MnTa₂(P₂O₇)₃ (space group P2₁/c, #14); r2SCAN+U; Mn 3d orbital occupancy per atom 5.1; mean energy of the filled manganese 3d states measured from the valence band edge -1.69 eV; Ta 5d orbital occupancy per atom 2.3; mean energy of the filled tantalum 5d states measured from the valence band edge -7.02 eV; P 3p orbital occupancy per atom 1.0; mean energy of the filled phosphorus 3p states measured from the valence band edge -7.28 eV
Ba₃BiHf₂O₉ (space group P3̄m1, #164); r2SCAN meta-GGA; calculated derivative of the smallest direct gap with respect to ln V -10.9 eV; slope of ln(magnetic moment) vs. ln(volume) 0.10; incompressibility K 149 GPa
Nb3ZnC2 (space group P63/mmc); r2SCAN meta-GGA; unscreened Drude plasma frequency ħω_p 3.18 eV; minimum unscreened plasma energy over polarizations 2.57 eV; lowest volume plasmon energy E_p 18.05 eV; solar absorptivity of the opaque material 42 %; visible light transmittance of a 10 nm film 19 %; width of the photon-energy range with hyperbolic dispersion 0.00 eV
CaNi₄In₆ (space group P6̄m2, #187), (112̄0) facet, spin polarization neglected; r2SCAN meta-GGA; electron work function 4.1 eV
orthorhombic GeS (space group Pnma); revPBE (remark: it relaxed far from the starting structure); static k value 7; vs experiment: static permittivity = 25.1 (along c)
Ti₂PdRh₅ (space group I4/mmm, #139); DFT (PBEsol); calculated band gap 0.0 eV
BaGaON (space group Pca21); r2SCAN meta-GGA; electron effective mass m* 1.60 m_e
TaRh₃Al₂ (space group P4/mmm, #123); PBEsol with spin–orbit coupling; transition temperature T_c calculated with μ* set to 0.10 0.00 K; transition temperature T_c calculated with μ* set to 0.16 0.00 K
Al₀.₇₅In₀.₂₅P/Al₀.₃₇₅Ga₀.₆₂₅As₀.₇₅P₀.₂₅ heterojunction (substrate: GaAs(001)); HSE06 with spin–orbit coupling; barrier height for electrons going from Al0.75In0.25P to Al0.375Ga0.625As0.75P0.25 0.378 eV; barrier height for holes going from Al0.75In0.25P to Al0.375Ga0.625As0.75P0.25 -0.549 eV; calculated energy gap of Al0.75In0.25P 2.049 eV; calculated energy gap of Al₀.₃₇₅Ga₀.₆₂₅As₀.₇₅P₀.₂₅ 1.878 eV
C₈H₁₀F₂N₆O₃ (space group P1̄, #2); r2SCAN+rVV10; conduction-band density-of-states effective mass 3.2 m_e; effective density of states in the conduction band at room temperature 1.4e+20 per cm³; energy offset of the second conduction band from the first 0.06 eV; valence-band hole effective mass 15 m_e; hole density-of-states effective mass 7.8 m_e; N_V (300 K) 5.5e+20 per cm³
Ag₂CdP₂S₆ (space group C2/c, #15); r2SCAN+rVV10; rms displacement of Ag along the a axis at 298 K 0.132 Å; Ag rms displacement from equilibrium along b, ⟨u_b²⟩^(1/2), at 298 K 0.134 Å; root-mean-square displacement of silver along the c axis at 298 K 0.280 Å; rms displacement of Cd along the a axis at 298 K 0.130 Å; Cd rms displacement from equilibrium along b, ⟨u_b²⟩^(1/2), at 298 K 0.120 Å; root-mean-square displacement of cadmium along the c axis at 298 K 0.145 Å
SrAu₂O₄ (space group I4₁/a, #88), substitutional N impurity at the O site (N_O); r2SCAN with HSE06 band edges; zero-phonon line (ZPL) for hole capture at q = -1 2.56 eV; reorganization energy for hole capture by the q = -1 defect 0.30 eV; mean phonon energy of the q → q + 1 hole-capture transition with q = -1 51 meV; lower-bound Huang-Rhys factor for capture of a hole by the defect with charge -1 5.8; ΔE_b (classical, nonradiative hole capture, q = -1) 4.33 eV; emission peak energy for radiative hole capture in charge state -1 2.26 eV
cubic zirconium tungstate (space group P2₁3, #198), free carriers (electrons); r2SCAN with spin–orbit coupling; maximum S²σ/τ at room temperature 12 ×10¹⁰ W/(m K² s); maximum S²σ/τ at 600 K 12 ×10¹⁰ W/(m K² s); maximum S²σ/τ at 900 K 12 ×10¹⁰ W/(m K² s)
La₂ZnSb₄ (space group P4̄m2, #115); r2SCAN+rVV10; mean atoms-in-molecules (AIM) charge on La 1.52 e; mean atoms-in-molecules (AIM) charge on Zn 0.07 e; mean atoms-in-molecules (AIM) charge on Sb -0.78 e
ZrMo₂O₈ (zirconium molybdate) (space group C2/m, #12); HSE06 hybrid DFT; calculated band gap 4.2 eV
YZrAu4 (space group P4/mmm); r2SCAN meta-GGA; imaginary part of the dielectric constant due to interband transitions at 3 eV 11; imaginary part of the dielectric constant due to interband transitions at 5 eV 11
NiPS₃ (nickel phosphorus trisulfide) (space group R3̄, #148); r2SCAN meta-GGA; antiferromagnetic ordering temperature 113 K; MFA critical temperature T_c 219 K; Curie–Weiss θ -147 K; highest magnon speed 41 km/s; vs experiment: NiPS3 (C2/m): Curie-Weiss temperature = -712 K; NiPS3 (monoclinic, C2/m): Néel temperature = 155 K (bulk, approximate)
SrLa₂Sc₂O₇ (space group I4/mmm, #139); r2SCAN meta-GGA (remark: has imaginary modes); maximum imaginary frequency in the phonon spectrum (given as negative) -150 cm-1; maximum phonon wavenumber 777 cm-1; highest longitudinal-optic mode frequency at the Brillouin zone centre 744 cm-1
Y₆Rh₂C (space group P2₁/c, #14); r2SCAN meta-GGA; ρλ figure of merit along the worst transport axis 47.5 ×10⁻¹⁶ Ω m²
HfV(BO3)2 (space group R-3), double counting: following, bands: r2scan, kelvin: 600; r2SCAN+DMFT at 600 K; minimum of the magnetic-ion character at the VBM and at the CBM (DMFT, 0 if gapless or if the gap is set by a wide band) 4 %
Ce₄Pd₁₀In₂₁ (space group C2/m, #12); r2SCAN meta-GGA; mean atoms-in-molecules (AIM) charge on Ce 1.39 e; mean atoms-in-molecules (AIM) charge on Pd -0.93 e; mean atoms-in-molecules (AIM) charge on In 0.18 e
Ti4O5 (space group I4/m); r2SCAN+U; ρ 4.74 g/cm³
CuZn2AlS4 (space group I-42m), Mg on Al's site, in the growth that favours it most; r2SCAN with HSE06 band edges (remark: further charges may be stable); formation energy (E_F = E_g/2) 0.03 eV
double perovskite LiPr₂OsO₆, T = 300 K; r2SCAN meta-GGA; grain-interior phonon thermal conductivity parallel to a at 100 nm grain size 2.7 W/(m·K); grain-interior phonon thermal conductivity parallel to b at 100 nm grain size 2.1 W/(m·K); lattice thermal conductivity κ_L of an individual 100 nm crystallite along the c axis 2.8 W/(m·K)
K₂Rh₂GeO₆ (space group C2/m, #12); HSE06 hybrid DFT; calculated band gap 3.9 eV
Al₃RhS₆ (space group R3̄, #148); r2SCAN meta-GGA; static k value 16
C₄H₈N₃O₃P (space group P2₁, #4); r2SCAN+rVV10; electron effective mass along a 0.90 m_e; m_e* (⊥ ab) 2.0 m_e; conduction-band effective mass along b 18 m_e
Xe (xenon) (space group Im3̄m, #229), under 4 GPa; rVV10; enthalpy relative to the fcc phase 26.16 meV/atom
Rb2ReI4Br2 (space group C2/m); HSE06 hybrid DFT; calculated smallest direct gap 2.27 eV
FePt₉Al₂ (space group P4/mmm, #123); r2SCAN with spin–orbit coupling; magnetic anisotropy energy density 0.62 MJ/m³; magneto-crystalline anisotropy energy E_MCA 0.68 meV per magnetic atom
Rh₂IrPd (space group R3̄m, #166); r2SCAN meta-GGA; Rh 4d orbital occupancy per atom 8.2; DOS-weighted average of E − E_F over occupied Rh 4d states -3.02 eV; Ir 5d orbital occupancy per atom 7.8; DOS-weighted average of E − E_F over occupied Ir 5d states -4.01 eV; Pd 4d orbital occupancy per atom 9.2; DOS-weighted average of E − E_F over occupied Pd 4d states -3.06 eV
Ca₂Ge₇O₁₆ (space group P4̄b2, #117), Ca self-interstitial (Caᵢ), growth conditions giving the lowest defect formation energy; r2SCAN with HSE06 band edges (remark: further charges may be stable); energy of formation for net charge +2 with the electron chemical potential at the VBM -6.01 eV